First-principles data

- TaBO4 (space group I4_1/amd): r²SCAN, harmonic upper-to-lower edge frequency ratio of the lowest phonon band gap (r2SCAN, 1 if no gap) 1.04, r2SCAN ZPE 101.3 meV/atom, r2SCAN vibrational entropy at 298 K 70.2 J/(mol K), constant-volume heat capacity at 298 K (r2SCAN, harmonic approximation) 88.8 J/(mol K)
- Nb (space group Im-3m): PBE direction-averaged CLTE at 300 K 7.694 ppm/°C, Grüneisen constant γ at 300 K 1.704, constant-pressure heat capacity (Cp) at 300 K 25.23 J/(mol K), S(298.15 K) 36.40 J/(mol K); vs measured: linear thermal expansion coefficient 7.2 10⁻⁶/K (mean up to 100 C), Grüneisen parameter 1.59 (298 K, ultrasonic bulk modulus with handbook expansion and heat capacity), heat capacity 24.5 J/(mol K) (298 K), standard entropy 36.4 J/(mol K) (298.15 K, evaluated compilation)
- AlBAs2 (space group P-4m2): PBEsol lowest zone-center optical phonon frequency (negative if imaginary) 116.9 cm^-1, direction-averaged CLTE at 300 K 4.607 ppm/°C, CTE perpendicular to c at 300 K 4.600 ppm/°C, linear thermal expansion coefficient parallel to the c axis at 300 K 4.622 ppm/°C, Grüneisen constant γ at 300 K 0.701, constant-pressure heat capacity (Cp) at 300 K 81.80 J/(mol K)
- rutile RuO2: PBEsol lowest zone-center optical phonon frequency (negative if imaginary) 179.2 cm^-1, direction-averaged CLTE at 300 K 3.142 ppm/°C, Grüneisen constant γ at 300 K 0.889, constant-pressure heat capacity (Cp) at 300 K 55.23 J/(mol K), S(298.15 K) 48.09 J/(mol K); vs measured: linear thermal expansion coefficient 3.6 10⁻⁶/K (polycrystal, 293 K), heat capacity 56.52 J/(mol K) (298 K)
- Sr2CoO3Cl (space group I4mm): harmonic phonons (r²SCAN+U, with PBE+U's Born charges) upper limit over lower limit of the lowest-frequency gap in the r2SCAN+U phonon spectrum (set to 1 without a gap) 1.1, zero-point energy (r2SCAN+U) 47.5 meV/atom, r2SCAN+U vibrational entropy S_vib at 298 K 186.2 J/(mol K), phonon heat capacity at 298 K in the harmonic approximation (r2SCAN+U) 149.8 J/(mol K)
- BaAgSb (space group P6_3/mmc): PET-OMAD-S (machine-learned potential) S(298.15 K) 144.81 J/(mol K)
- GaB3P4 (space group P-43m): PBEsol direction-averaged CLTE at 300 K 3.712 ppm/°C, Grüneisen constant γ at 300 K 0.731, constant-pressure heat capacity (Cp) at 300 K 138.40 J/(mol K), S(298.15 K) 113.52 J/(mol K)
- TaH2 (space group Fm-3m): PBEsol, quasi-harmonic to first order, at constant pressure PBEsol specific heat at constant pressure at 300 K 30.0 J/(mol K)
- coloradoite (HgTe): PBEsol Grüneisen constant γ at 300 K 0.610, constant-pressure heat capacity (Cp) at 300 K 49.16 J/(mol K), S(298.15 K) 106.22 J/(mol K); vs measured: Grüneisen parameter -1.2 (limit T to 0 K, from thermal data), heat capacity 53.8 J/(mol K) (300 K), standard entropy 111.5 J/(mol K) (sphalerite, 298 K)
- Hf3Ge2 (space group P4/mbm), element: Ge: a learned potential, harmonic, at constant volume, on a structure that the potential relaxed and DFT didn't harmonic heat capacity at 298 K by a learned potential 119.0 J/(mol K)
- Y3MgRh4 (space group Im-3m): a learned potential, quasi-harmonic to first order, at constant pressure, on a structure that the potential relaxed and DFT didn't constant-pressure heat capacity at 300 K from a machine-learning potential 192.8 J/(mol K)
- BeSO4 (space group I-4): PET-OMAD-S (machine-learned potential) S(298.15 K) 79.26 J/(mol K); vs measured: standard entropy 77.9 J/(mol K) (298.15 K)